Calculated properties

monoclinic TlAgHgTe2 (thallium silver mercury telluride) (C2/m) was studied in r²SCAN+rVV10, where its volume equals 30.7 Å³ per atom.
Within DFT (LDA), monoclinic RbInI2 (rubidium indium iodide) (C2/c) (remark: doubtful) is found to have a volume of 41.7 Å³ per atom.
orthorhombic Y2Ir2Cu intermetallic (Immm) (under uniaxial strain of -4.5% in the [010] direction) was studied in DFT (r2SCAN), where its volume equals 19.3 Å³ per atom.
Within DFT (r2SCAN), orthorhombic NaAgAu2Ti2O6 (Cmcm) is found to have a volume of 12.9 Å³ per atom.
tetragonal Ni7AlGe2 (nickel aluminum germanide) (I4/mmm) was studied in PET-OMat-S (machine-learned potential), where its volume equals 12.6 Å³ per atom.
Within DFT (PBEsol), MoSi2-type Zr2Pd (remark: doubtful: the cell isn't fully relaxed) is found to have a volume of 19.4 Å³ per atom. As measured, it has a volume of 19.87 Å³/atom (diffraction).
Within DFT (r2SCAN), double perovskite tricalcium tellurate is found to have a volume of 13.0 Å³ per atom.
Within DFT (PBEsol), triclinic Sn2Ge2Te3Se5 (P1) is found to have a volume of 30.6 Å³ per atom.